Within GGA-PBEsol, tetragonal Zr$_2$PdNiZn$_2$In$_2$ [P$\bar{4}$m2] (remark: without LO-TO splitting) is found to have a maximum zone-center phonon frequency (no LO-TO splitting) of 225 cm⁻¹. rhombohedral NbS$_2$ [R$\bar{3}$m] (-0.5% biaxial strain in the (0001) plane) was studied in r2SCAN meta-GGA, where its density of states within about 0.2 eV of the Fermi energy equals 0.596 states/eV per atom and its avg. Fermi velocity v$_F$ equals 4.471 10⁵ m/s. tetragonal YVO$_4$ [I4$_1$/amd] was studied in SCAN, where its computed minimum direct band gap equals 3.35 eV. In experiments on YVO4 (I41/amd), the band gap is 3.78 eV (optical absorption). Ba8PtAg2Au [P2/m] was studied in r2SCAN meta-GGA, where its electronic density of states N(E$_F$) with SO coupling equals 0.82 per eV per atom. Within r2SCAN meta-GGA, monoclinic ordered KSn$_{0.25}$Si$_{1.75}$As$_3$ [C2/c] (temperature: 300) is found to have a lattice thermal conductivity along the c axis at 300 K (BTE, r2SCAN) of 0.42 W/mK. monoclinic FePuF$_5$ [C2/c] was studied in r2SCAN+U shifted to the HSE06 gap, where its photon energy at which the direct absorption coefficient reaches 1 μm⁻¹ equals 4.23 eV, its computed absorption onset relative to the band gap equals 0.81 eV, its photon energy at which the direct absorption coefficient reaches 10 μm⁻¹ equals 6.52 eV, its coefficient of direct absorption for 589 nm light equals 0.00 per μm and its ideal solar cell efficiency η (thickness L = 0.5 μm, direct absorption) equals 0.1 %. Within r2SCAN+rVV10, glassy Ge$_6$Se$_{35}$Te$_{59}$ (remark: a learned potential made the glass; its conductivities tend to be high) is found to have a k$_{min}$(300 K) in the Cahill-Pohl model of 0.23 W/mK, a Cahill-Pohl lower limit to the thermal conductivity at high T of 0.23 W/mK, a longitudinal acoustic velocity of 2.11 km/s and a transverse speed of sound of 1.11 km/s. Within r2SCAN meta-GGA, monoclinic Hf$_2$Ta$_3$Si$_4$ [P2$_1$/c] is found to have a Hf 5d partial density of states at the Fermi level per eV per Hf atom of 0.38, a Ta 5d partial density of states at the Fermi level per eV per Ta atom of 0.46 and a Si 3p partial density of states at the Fermi level per eV per Si atom of 0.076. orthorhombic CsAs$_2$Se$_3$ [Pnma] was studied in r2SCAN+rVV10, where its hole mass along the a-axis equals 0.79 m_0, its hole effective mass along c equals 1.8 m_0 and its b-axis hole mass m$_h$,b equals 4.2 m_0. monoclinic GaSe [C2/m] was studied in r2SCAN+rVV10, where its m$_e$* equals 0.31 m_0. In experiments on GaSe (phase not stated), the electron mass is 0.5 m_e (in the basal plane, indirect-gap conduction band minimum). Within EAM (force field), monoclinic W$_5$Mo$_7$ [P2/m] (-2% biaxial strain in the (001) plane) is found to have an energy relative to the unstrained structure of 20.33 meV atom⁻¹ and an average in-plane stress (tensile positive) of -10.47 GPa. Within r2SCAN meta-GGA, monoclinic Ca$_4$Au$_5$Si$_3$ [Cm] is found to have a Ca 3d partial density of states at the Fermi level per eV per Ca atom of 0.36, an Au 5d partial density of states at the Fermi level per eV per Au atom of 0.069 and a Si 3p partial density of states at the Fermi level per eV per Si atom of 0.39. N on Sn's site in Ta2FePtSn2 [I-42d] was studied in r2SCAN with HSE06 band edges (remark: further charges may be stable), where its unpaired electron number in the q = +1 state equals 2, its unpaired electron number in the q = -1 state equals 2 and its unpaired electron number in the q = -3 state equals 0.00. Within r2SCAN meta-GGA, rhombohedral Ru$_3$Co$_2$Al$_5$ [R$\bar{3}$m] is found to have a cell parameter a of 4.137 Å, a lattice parameter c of 25.37 Å, a density ρ of 7.366 g/cm^3, a mean nearest-neighbour (NN) spacing of 2.512 Å, a smallest first-neighbour distance of cobalt of 2.507 Å and a longest Co bond length in the first coordination shell of 2.561 Å. trigonal HfNbInC [P$\bar{3}$m1] was studied in GGA-PBEsol, where its minimum optical phonon frequency ω$_{min}$ at the Γ point (imaginary modes negative) equals 58.49 cm⁻¹, its ab-plane electron-phonon resistivity at 300 K equals 24.09 μΩ·cm, its phonon contribution to the c-axis resistivity at 300 K equals 55.39 μΩ·cm, its λ$_{ep}$ equals 0.184 and its conduction-electron mean free path at 300 K equals 13.30 nm. monoclinic CsNiMnCl$_6$ [C2] was studied in r2SCAN+U+rVV10, where its net magnetic moment μ equals 0.00 μB per atom. Within PET-MAD-S 1.6+D3(BJ) (machine-learned potential), C20H20S2 [P-1] (at 2 GPa) is found to have a minimum optical phonon frequency ω$_{min}$ at the Γ point (imaginary modes negative) of 57.93 cm⁻¹. trigonal LiTlTcCl$_6$ [P$\bar{3}$1c] was studied in r2SCAN+rVV10, where its atomic volume equals 26.7 A^3/atom. Within mBEEF, rhombohedral CdGa$_4$P$_4$Se [R3m] is found to have a direction-averaged hole mass m$_h$ (harmonic mean) of 0.272 m_0. Bi1 Cs2 I6 In1 [Fm-3m, cubic] (+1.5% equibiaxial strain in (111)) was studied in DFT-LDA, where its atomic volume equals 45.4 A^3/atom. monoclinic Ba$_2$Rh$_2$Zn$_3$ [C2/m] was studied in r2SCAN meta-GGA, where its C$_{46}$ equals 2.0 GPa. tetragonal Ca$_2$NiN$_2$ [I4/mmm] (+1.2% shear strain between [001] and [110]) was studied in HSEsol, where its net magnetic moment μ equals 0.00 μB per atom. Within r2SCAN meta-GGA, CuRh₃B₂ [Ibam] is found to have an average Bader volume of Rh of 14.6 Å3, an average Bader volume of Cu of 11.2 Å3 and an average Bader volume of B of 6.9 Å3. rhombohedral B$_5$N$_2$P$_2$As [R3m] was studied in MACE-MPA-0 (machine-learned potential) (remark: without LO-TO splitting), where its maximum zone-center phonon frequency (no LO-TO splitting) equals 1002 cm⁻¹.